{"compound": "rhombohedral Cs₂O₃Sn₂", "space_group": "R3m", "method": "r2SCAN+rVV10", "V/N [Å^3/atom]": 26.6, "observed": "Cs2O3Sn2 (Pnma): volume = 26.63 Å³/atom (diffraction)"}
{"compound": "B2 BrCs", "method": "DFT-r2SCAN", "V/N [Å^3/atom]": 40.4}
{"compound": "triclinic F₆MnNb", "space_group": "P1̄", "method": "r2SCAN+U", "V/N [Å^3/atom]": 14.9, "observed": "F6MnNb (R-3): volume = 15.07 Å³/atom (4 K, diffraction)"}
{"compound": "tetragonal Al₂AsInP₂", "space_group": "I4̄m2", "system": "-1.5% (001) biaxial strain", "method": "DFT-PBEsol", "V/N [Å^3/atom]": 22.5}
{"compound": "tetragonal C₂SiTi", "space_group": "P4̄m2", "system": "-3% (110) biaxial strain", "method": "DFT-PBEsol", "V/N [Å^3/atom]": 11.3}
{"compound": "tetragonal Po₅Rb₂Sn", "space_group": "I4/mcm", "method": "r2SCAN+rVV10", "V/N [Å^3/atom]": 39.3}
{"compound": "rhombohedral CMoW", "space_group": "R3m", "method": "SevenNet-l3i5 (machine-learned potential)", "V/N [Å^3/atom]": 12.8}
{"compound": "trigonal As₂B₃Bi", "space_group": "P3m1", "method": "SevenNet-l3i5 (machine-learned potential)", "V/N [Å^3/atom]": 16.1}
{"compound": "CeGaSi2", "space_group": "P-3m1", "method": "DFT-r2SCAN", "V/N [Å^3/atom]": 20.8}
{"compound": "orthorhombic DyGe₂Ni", "space_group": "Cmcm", "method": "DFT-r2SCAN", "V/N [Å^3/atom]": 17.4, "observed": "DyGe2Ni (Immm): volume = 18.22 Å³/atom (293 K, diffraction)"}
{"compound": "tetragonal Al₂MoTi", "space_group": "I4/mmm", "method": "PET-OMat-S (machine-learned potential)", "V/N [Å^3/atom]": 15.6}
{"compound": "hexagonal B₂HLi₆", "space_group": "P6̄m2", "method": "DFT-PBE", "V/N [Å^3/atom]": 13.9}
{"compound": "orthorhombic ordered Hf₀.₅Ti₀.₅Cl₂", "space_group": "Pmmn", "method": "r2SCAN+rVV10", "V/N [Å^3/atom]": 20.0}
{"compound": "V2FeB7", "space_group": "R-3m", "method": "DFT-r2SCAN", "V/N [Å^3/atom]": 7.6}
{"compound": "MgZnSe2", "space_group": "P3m1", "system": "+1% biaxial strain in the (0001) plane", "method": "PET-MAD-S 1.6+D3(BJ) (machine-learned potential)", "V/N [Å^3/atom]": 24.4}
{"compound": "ZnV2O6", "space_group": "C2/m", "system": "no spin", "method": "r2SCAN+U", "V/N [Å^3/atom]": 24.6, "observed": "ZnV2O6 (C2): volume = 11.07 Å³/atom (diffraction)"}